DFT results

AlGaAg₂O₄ (P3̄m1), point defect V_{O}, Wyckoff 2d, x = 1/3, y = 2/3, z = 0.08 / r2SCAN with HSE06 band edges (remark: further charges may be stable) / zero-phonon energy for hole capture at a centre of charge 0: 1.35 eV / relaxation energy for hole capture in charge state 0: 0.55 eV / average vibrational quantum for hole capture by a center of charge 0: 36 meV / lower-bound Huang-Rhys factor for capture of a hole by the defect with charge 0: 15.5 / ΔE_b (classical, nonradiative hole capture, q = 0): 0.29 eV / photoluminescence peak energy for radiative recombination of a valence-band hole with the defect in charge state 0: 0.80 eV
Bi₂Yb (Cmcm) / r2SCAN+rVV10 / interband part of Im ε(ω) at a photon energy of 0.5 eV: 102 / interband part of Im ε(ω) at a photon energy of 0.75 eV: 62 / interband part of Im ε(ω) at a photon energy of 1 eV: 39 / interband part of Im ε(ω) at a photon energy of 1.25 eV: 33 / interband part of Im ε(ω) at a photon energy of 1.5 eV: 23 / interband part of Im ε(ω) at a photon energy of 2 eV: 18
CoFe (C2/m) / r2SCAN + spin-orbit coupling / MCA constant: 0.082 MJ/m³ / magnetocrystalline anisotropy (MCA): 0.0058 meV per magnetic atom / anisotropy field: 0.086 T / hardness parameter κ: 0.13 / upper limit of the energy product: 159 kJ/m³ / spin magnetization: 2.40 T [experiment: Fe0.5Co0.5 (alloy): magnetic anisotropy constant = -0.0068 MJ/m³ (293 K, K1); CoFe (phase not stated): saturation magnetisation = 2.4 T (approximate value, 50% Co)]
Zn₈RhSc₃ (R3m) / r²SCAN / ρλ figure of merit along the worst transport axis: 68.0 ×10⁻¹⁶ Ω m²
AcAsO (Cmcm) / HSE06 / calculated band gap: 0.00 eV
Ga₂Zr₂La(100) slab (I4/mmm), 6.4 Å slab / r2SCAN+SOC / calculated band gap: 0.00 eV
Pt₃Cr (P6₃/mmc), up-up-down-down spin configuration / r²SCAN / max. atomic spin moment m_s: 3.269 Bohr magnetons [experiment: Pt3Cr (Pm-3m): ordered moment = 2.88 μB (for Cr, polarized neutron diffraction)]
Mo₃Sc (Immm) / r²SCAN / stiffness matrix element C11: 295 GPa / stiffness matrix element C12: 119 GPa / stiffness matrix element C13: 158 GPa / stiffness matrix element C22: 271 GPa / stiffness matrix element C23: 136 GPa / stiffness matrix element C33: 270 GPa
Cu₃AsS₄ (I4̄2m), +1% [100] uniaxial strain / BEEF-vdW / electronic density of states near the Fermi level (within about 0.2 eV): 0.114 states/eV per atom
K2TlAsCl6 (R3) / r2SCAN+rVV10 / electron density-of-states effective mass: 1.8 m_0 / conduction-band effective DOS at 300 K: 6.3e+19 cm^-3 / gap to the next-higher conduction band: 0.00 eV / m_h*: 0.38 m_0 / DOS effective mass m*_DOS (holes): 0.36 m_0 / VB effective density of states at 300 K: 5.5e+18 cm^-3
MnCo₄S₈ (C2/m) / r²SCAN / stiffness matrix element C11: 65.7 GPa / stiffness matrix element C12: 43.1 GPa / stiffness matrix element C13: 36.9 GPa / stiffness matrix element C22: 191 GPa / stiffness matrix element C23: 66.6 GPa / stiffness matrix element C33: 194 GPa
ZnHfBaAs₃ (P2₁/m) / r2SCAN+rVV10 / enthalpy of formation: -0.94 eV atom⁻¹
MnNb (Pm3̄m) / vdW-DF / electronic density of states near the Fermi level (within about 0.2 eV): 0.357 states/eV per atom / average v_F: 6.112 10⁵ m/s / G_Hill: 83.81 GPa / Young's modulus (Voigt–Reuss–Hill average): 221.2 GPa / C11: 387.1 GPa / C12: 112.8 GPa
Ni2IrTe6 (P-31m) / r2SCAN+rVV10 / elastic shear modulus: 25.7 GPa / Young's modulus of elasticity: 66.2 GPa / Poisson's ratio (μ): 0.29 / D_calc: 8.46 g/cm³ / bulk modulus B: 44.6 GPa / elastic anisotropy index Aᵁ: 2.0
LiKCsH₃ (P2₁/m) / r²SCAN / m_e*: 1.20 m_0
Cr₄ZnCuTe₈ (F4̄3m) / r2SCAN+rVV10 / elastic shear modulus: 23.2 GPa / Young's modulus of elasticity: 61.8 GPa / Poisson's ratio (μ): 0.34 / D_calc: 6.35 g/cm³ / bulk modulus B: 62.4 GPa / elastic anisotropy index Aᵁ: 0.00